Computed values

1. GaAl3As4 [#121], neutral vacant As site, 32-atom cell: r2SCAN0 (remark: doubtful) calculated widest DOS gap near the Fermi level EF 0.990 eV, cell spin magnetic moment 0.500 Bohr magnetons, maximum atom-resolved spin moment 0.049 Bohr magnetons; vs expt.: undoped Ga0.25Al0.75As (alloy, F-43m): band gap 2.0 eV (300 K, indirect, Schottky barrier photoresponse)
2. RbNaCuP [#11]: DD-r2SCANH calculated widest DOS gap near the Fermi level EF 1.867 eV, calculated energy separation between the highest filled and lowest empty states 1.867 eV
3. Bi2SSe2, neutral Se vacancy (6-fold site) in a sheet, 35-atom cell: HISS calculated widest DOS gap near the Fermi level EF 1.031 eV, calculated energy separation between the highest filled and lowest empty states 1.031 eV
4. MgNbOsGa [#216], Ca substituting for Mg, 1 in 8: HISS calculated widest DOS gap near the Fermi level EF 1.166 eV, calculated energy separation between the highest filled and lowest empty states 1.166 eV
5. Mo4S2Se3Te3 [#1], Sb substituting for Te (site 2 of 3), 1 in 6: optB88-vdW calculated widest DOS gap near the Fermi level EF 0.468 eV, calculated energy separation between the highest filled and lowest empty states 0.000 eV
6. wolframite-type MgWO4 [P2/c], Re substituting for W, 1 in 4: r2SCAN calculated widest DOS gap near the Fermi level EF 2.523 eV, calculated energy separation between the highest filled and lowest empty states 0.553 eV; vs expt.: undoped MgWO4 (wolframite, monoclinic, P2/c): band gap 4.06 eV
7. LiAgAl2Se4 [#82], neutral vacant Al site (site 2 of 2), 32-atom cell: r2SCAN calculated widest DOS gap near the Fermi level EF 2.112 eV, calculated energy separation between the highest filled and lowest empty states 0.064 eV
8. HfTiNi2Si2 [#160]: HSE06 calculated widest DOS gap near the Fermi level EF 0.949 eV, calculated energy separation between the highest filled and lowest empty states 0.949 eV